1. Fm-3m Ca(110) on P63mc GaN(11-20): r2SCAN+rVV10 minimum distance across the interface d_min 2.22 angstrom, interfacial dipole energy -1.48 eV
2. PtCoO2 (01-12) (R-3m) on GaAs (110) (F-43m): r2SCAN+rVV10 minimum distance across the interface d_min 1.93 angstrom, interfacial dipole energy 0.66 eV
3. SnB2O3F2 in P31m, at 300 K: r2SCAN+rVV10 a-axis lattice thermal conductivity 14 W/mK, b-axis lattice thermal conductivity 14 W/mK, κph ∥ c 4.5 W/mK
4. Mo2Ta2V in No. 166: r²SCAN cell volume per atom 16.0 A^3/atom
5. Sc4Se3Si in No. 13: r²SCAN stiffness coefficient c44 64.8 GPa, stiffness coefficient c55 64.7 GPa, stiffness coefficient c66 53.7 GPa, stiffness coefficient c15 -17.1 GPa, stiffness coefficient c25 14.7 GPa, stiffness coefficient c35 0.0 GPa
6. CaSb9Sr11 in No. 45: r2SCAN+rVV10 principal component of the electric field gradient at the calcium site -1.98 ×10²¹ V/m², Ca-site field-gradient asymmetry parameter 0.14, magnitude of the Ca quadrupole coupling constant 1.96 MHz, highest zero-field quadrupole resonance frequency of the Ca nuclei 0.419 MHz
7. Be3HgTe7Zn3 in No. 160: SevenNet-0 (machine-learned potential) (remark: without LO-TO splitting) highest optical phonon frequency at Γ 434 cm⁻¹
8. Cu16FeLa7O32 in No. 5: r2SCANh cell volume per atom 11.7 A^3/atom
9. AgBa2O4Sc in No. 123: r²SCAN r2SCAN electronic dielectric constant 4.48
10. BaF4Mg(010) surface in No. 36, film thickness 14.6 Å: HSE06 theoretical energy band gap 8.54 eV [experiment: bulk BaF4Mg (Cmc21): optical gap 9.5 eV (absorption onset from transmission and excitation spectra)]
11. Ca2Fe3Al9 in C2/c: r²SCAN plasma frequency 2.18 eV, √⟨v_F²⟩ 2.56 ×10⁵ m/s, ρλ 28.9 ×10⁻¹⁶ Ω m², ħω_p,min 1.57 eV, maximum plasma frequency 2.52 eV, figure of merit ρλ along the optimal transport axis 22.7 ×10⁻¹⁶ Ω m²
12. AgF5Rb2 in No. 123: r2SCAN shifted to the HSE06 gap RI (long-wavelength limit) 1.84, ε∞ 3.37, index of refraction at 589 nm 2.14, static electronic birefringence 0.621, birefringence at 589 nm 1.200, optical absorption edge at 1 μm⁻¹ (direct transitions only) 2.74 eV
13. Sc16Ge11Te in P-4, compare: mixture: PBEsol against the same mixture relaxed again PBEsol decomposition energy ΔE_decomp (compound minus competing-phase mixture) 21 meV atom⁻¹
14. LuN2Sc2 in No. 164: r2SCAN+D4 theoretical energy band gap 0.00 eV
15. CuS2Y in No. 62, N dopant on a S site (N_{S}), Wyckoff 4c, x = 0.3, y = 0.25, z = 0.26, in the chemical potential limit that most favors the defect: r2SCAN with HSE06 band edges (remark: further charges may be stable) E_form (EF at midgap) 1.84 eV
16. BaH2O10V2Zn3 in No. 166: HSE06 ε∞ 3.58, refractive index (RI) 1.89, linear birefringence 0.023, normal-incidence reflectance below the band gap 0.095, electronic polarizability 23.5 Å³ per formula unit